Calculated properties

tetragonal PbCd4SeTe4 in I4/mmm, no. 139 (on the lattice of PbSn4SeTe4) was studied in PBEsol, where its N(E) within ~0.2 eV of EF equals 0.402 states/eV per atom. Within r2SCAN+rVV10, triclinic C28H24N2O4S2 in P-1, no. 2 is found to have a number of electrons in occupied 2p states per N atom of 3.9, an occupied N 2p band center relative to the valence band maximum of -5.77 eV, a number of electrons in occupied 3p states per S atom of 1.5 and an occupied S 3p band center relative to the valence band maximum of -7.82 eV. amorphous Si0.8Al0.2O0.41N was studied in r2SCAN+rVV10 (remark: a learned potential made the glass), where its volumetric mass density equals 3.01 g/cm3. hexagonal Am(OH)3 in P63/m, no. 176 was studied in r2SCAN, where its energy separation to the next valence band of the same spin equals 0.00 eV. Within G0W0@r2SCAN, trigonal Li2TiCl6 in P-31m, no. 162 is found to have a G₀W₀ onset energy for fast impact ionization by hot electrons of 7.3 eV, a calculated G₀W₀ bandgap Eg entering the impact ionisation rates of 4.45 eV, a hole energy at the onset of rapid impact ionization from G₀W₀ of 13.7 eV and a G0W0 quasiparticle lifetime of electrons 15 eV above the conduction band minimum of 0.89 fs. Within r2SCAN, substitutional Al neighboring C at an interstitial site in Si (remark: Al_Si–C_i can rearrange into a lower defect) is found to have an E(0/-) - E_VBM of 0.58 eV. Within r2SCAN+rVV10, rhombohedral AgSn2SeS3 in R-3m, no. 166 is found to have an Ag 4d partial density of states at the Fermi level per eV per Ag atom of 0.085, a Sn 5s partial density of states at the Fermi level per eV per Sn atom of 0.49, a Sn 5p partial density of states at the Fermi level per eV per Sn atom of 0.029, a Se 4p partial density of states at the Fermi level per eV per Se atom of 0.25 and a S 3p partial density of states at the Fermi level per eV per S atom of 0.47. Sr2Cu(PO4)2 in C2/m (at 300 K) was studied in r2SCAN, where its lattice contribution to the thermal conductivity parallel to a equals 3.2 W m-1 K-1, its lattice thermal conductivity along the b axis equals 3.5 W m-1 K-1 and its c-axis lattice thermal conductivity equals 2.5 W m-1 K-1. monoclinic Ca2CuGe in P21/m, no. 11 was studied in r2SCAN (remark: metallic, and in good metals electrons carry most of the heat), where its B/G ratio equals 1.55, its vl equals 4.60 km s⁻¹, its shear sound velocity equals 2.71 km s⁻¹, its mean sound speed equals 3.00 km s⁻¹, its θD equals 308 K and its glass limit of κ_lat equals 0.66 W m-1 K-1. Within r2SCAN+rVV10, Rb4PbU3S12 in Im-3m is found to have a Vzz(Rb) of 0.88 ×10²¹ V/m², an EFG asymmetry (Rb) of 0.00, a magnitude of the Rb quadrupole coupling constant of 2.83 MHz, a highest nuclear quadrupole resonance frequency of rubidium of 1.42 MHz and a Vzz(Pb) of 0.00 ×10²¹ V/m². Within r2SCAN, a substitutionally disordered alloy of Gd1.25Bi0.75Sn2O7 in Fd-3m, no. 227 (remark: The cell didn't keep the structure that is given, since the atoms of one kind of site moved 0.17 Å together, so its values are those of a distorted form) is found to have a mean absolute spin magnetic moment within Gd atomic spheres of 6.85 μB. hexagonal Ni2PdSn in P63/mmc, no. 194 was studied in r2SCAN, where its mean atomic volume equals 14 Å3/atom. Within r2SCAN, monoclinic Sr3In4Al2 in C2/m, no. 12 is found to have a minimum In–Al interatomic distance of 2.76 angstrom and a minimum Sr–In interatomic distance of 3.38 angstrom. trigonal LaAlTeO6 in P-31c, no. 163 was studied in r2SCAN, where its avg. Bader charge (La) equals 2.32 e, its avg. Bader charge (Al) equals 2.59 e, its avg. Bader charge (Te) equals 3.45 e and its avg. Bader charge (O) equals -1.39 e. Within HSE06, the (11-20) surface of BaLaPd2Ga2 in P-3m1 (4.5 Å film) is found to have an E_vac − EF of 3.2 eV. Within r2SCAN with HSE06 band edges, a Ce-on-Mg substitution in high-temperature clinoenstatite (MgSiO3) (site 4e at 0 0.74 0.25) (remark: further charges may be stable) is found to have a PL FWHM (300 K, electron capture, initial charge +2) of 0.72 eV. MoO in P42/mmc was studied in r2SCAN+U, where its mean atomic volume equals 14 Å3/atom. Within r2SCAN, Ta5Ge3 in I4/mcm (at 600 K) (remark: metallic, and in good metals electrons carry most of the heat; by r2SCAN, their part is 22 W/(m K) at 300 K; the lattice part leaves out scattering by electrons, so may be too high) is found to have a lattice contribution to the thermal conductivity parallel to a of 3.6 W m-1 K-1, a lattice thermal conductivity along the b axis of 3.6 W m-1 K-1 and a c-axis lattice thermal conductivity of 3.4 W m-1 K-1. Within r2SCAN+U, a pair of Ga_Mo and Mo_Ga antisite defects in monoclinic Sr2GaMoO6 in P21/c, no. 14 (charge: 0) is found to have a formation energy of a close antisite pair of 0.44 eV. zincblende ZnS was studied in PBEsol, where its static k value equals 9. When it is measured, the static permittivity is 8.9 (300 K, oscillator fit to infrared reflectivity). orthorhombic K4Cd2SnGe in Amm2, no. 38 was studied in r2SCAN, where its C44 equals 5.3 GPa, its C55 equals 17.2 GPa and its C66 equals 6.5 GPa. Within r2SCAN+rVV10, hexagonal Ti3PtP2 in P-6m2, no. 187 is found to have a mean atomic volume of 16 Å3/atom. monoclinic CuTaS3 in P21/m, no. 11 was studied in HSE06, where its calculated Eg (monolayer) equals 0.94 eV. monoclinic Mn2Au2O5 in C2, no. 5 was studied in r2SCAN+U, where its calculated Eg (direct) equals 0.23 eV.